Benchmark for rock-salt HfC (Fm-3m)

Thermal expansion at 300 K. In the lab it is 6.4 10⁻⁶/K (cubic, 298 to 1273 K), 6.3 10⁻⁶/K (rock salt) and 6.59 10⁻⁶/K (polycrystal, 298 to 885 K, interferometric dilatometry). Calculations give 5.6 10⁻⁶/K with fully quasi-harmonic phonons in HSE06 (with r²SCAN's k-mesh correction), 5.5 10⁻⁶/K with first-order quasi-harmonic phonons in HSE06 (with r²SCAN's k-mesh correction), 5.6 10⁻⁶/K with r2SCAN meta-GGA, 5.331 10⁻⁶/K with DFT (PBEsol), 5.706 10⁻⁶/K with DFT (PBE), 6.648 10⁻⁶/K with PET-OMAD-S (machine-learned potential) and 5.6 10⁻⁶/K with r²SCAN, quasi-harmonic to first order.

C44. In the lab it is 180 GPa. Calculations give 169 GPa with BLYP, 178.9 GPa with DFT-LDA, 195 GPa with HSE06 hybrid DFT, 176 GPa with revPBE+D3, 175.6 GPa with DFT (PBEsol), 172 GPa with revTPSS, 177 GPa with OFR2, 166 GPa with rVV10, 175 GPa with PBE+D3, 172.6 GPa with DFT (PBE), 170 GPa with BEEF-vdW, 189.2 GPa with r2SCAN meta-GGA, 171.7 GPa with PW91 and 182 GPa with SCAN.

Debye temperature. Measurements give 461 K (NaCl type, 298 K, diffraction, X-ray Debye-Waller factors). Calculations give 549 K with WC, 528 K with PET-MAD-S 1.6 (machine-learned potential), 494.1 K with SevenNet-0 (machine-learned potential), 560.1 K with r2SCAN meta-GGA, 557.7 K with DFT-LDA, 571.3 K with MACE-MPA-0 (machine-learned potential), 383.1 K with CHGNet 0.3.0 (machine-learned potential), 554.2 K with AM05, 550.5 K with DFT (PBEsol), 544.9 K with optB88-vdW, 537.9 K with PBE+SOC, 541.2 K with DFT (PBE), 502.7 K with PET-OMAD-S (machine-learned potential) and 539.5 K with revPBE.

Young's modulus. In the lab it is 424.4 GPa (298 K, density 11.94 g/cm3) and 461 GPa (room-temperature experiment of Brown et al. 1966). Calculations give 450 GPa with optB86b-vdW, 472 GPa with r²SCAN+D3, 463 GPa with r2SCAN meta-GGA, 419 GPa with RPBE, 506 GPa with HSE06+D3, 407 GPa with PET-OMat-S (machine-learned potential), 440.8 GPa with PW91, 464 GPa with SCAN, 478.3 GPa with DFT-LDA, 477 GPa with HSE06 hybrid DFT, 440.6 GPa with DFT (PBE), 456 GPa with vdW-DF-cx, 496.9 GPa with MACE-MPA-0 (machine-learned potential) and 482 GPa with PBE0.

Lattice thermal conductivity at 300 K. Measurements give 22.2 W/(m K) (thermal conductivity, cubic). Calculations give 72 W/(m K) with r2SCAN meta-GGA.

Entropy at 300 K. Experiment gives 41.173 J/(mol K) (standard entropy, 298 K) and 9.85 cal/(mol K) (standard entropy, 298 K). Calculations give 39.36 J/(K mol HfC) with r2SCAN meta-GGA, 41.58 J/(K mol HfC) with PET-OMAD-S (machine-learned potential), 40.46 J/(K mol HfC) with DFT (PBE) and 38.84 J/(K mol HfC) with DFT (PBEsol).

Bulk modulus. Experiment gives 243 GPa (rock salt, single crystal, from measured single-crystal elastic constants), 242 GPa (B1 NaCl, 298 K) and 241 GPa (298 K). Calculations give 256.7 GPa with SevenNet-0 (machine-learned potential), 243.3 GPa with PW91, 240.6 GPa with DFT (PBE), 248 GPa with HSE06 hybrid DFT, 248 GPa with PBE0, 217 GPa with vdW-DF2, 227.2 GPa with PET-OMAD-S (machine-learned potential), 244 GPa with the RPA on the bulk modulus (on r²SCAN's orbitals), 268.1 GPa with DFT-LDA, 245 GPa with revPBE+D3, 246 GPa with r2SCAN meta-GGA, 225 GPa with RPBE, 253 GPa with r²SCAN0 and 227 GPa with revPBE.

Shear modulus. Experiment gives 193 GPa (B1 NaCl). Calculations give 192.7 GPa with DFT (PBEsol), 205 GPa with PBE0, 188 GPa with optB86b-vdW, 198.8 GPa with DFT-LDA, 182.7 GPa with PBE+SOC, 188 GPa with vdW-DF3-opt2, 184.6 GPa with DFT (PBE), 209 GPa with HSEsol, 177 GPa with rVV10, 186 GPa with optB88-vdW, 195 GPa with r2SCAN meta-GGA, 202 GPa with HSE06 hybrid DFT, 176 GPa with RPBE and 198 GPa with LAK.

C11. In the lab it is 500 GPa. Calculations give 494.1 GPa with PET-MAD-S 1.6 (machine-learned potential), 536 GPa with PBE0, 580.9 GPa with DFT-LDA, 533 GPa with HSE06 hybrid DFT, 541 GPa with r²SCAN0, 549 GPa with vdW-DF-cx, 513.4 GPa with DFT (PBE), 581 GPa with HSE06+D3, 543 GPa with revPBE+D3, 513.5 GPa with PET-OMAD-S (machine-learned potential), 534 GPa with r2SCAN meta-GGA, 445 GPa with vdW-DF2, 539 GPa with vdW-DF3-opt2 and 553.3 GPa with DFT (PBEsol).

C12. Measurements give 114 GPa (B1 NaCl, 298 K). Calculations give 101.9 GPa with PBE+SOC, 104.2 GPa with DFT (PBE), 109 GPa with r²SCANh, 105 GPa with vdW-DF-cx, 108 GPa with r²SCAN+rVV10, 108 GPa with r²SCAN+D3, 105.8 GPa with DFT (PBEsol), 106 GPa with HSE06 hybrid DFT, 109 GPa with B3LYP, 146.5 GPa with MACE-MPA-0 (machine-learned potential), 103.6 GPa with PET-OMat-S (machine-learned potential), 106 GPa with HSEsol, 111.7 GPa with DFT-LDA and 110.9 GPa with r2SCAN meta-GGA.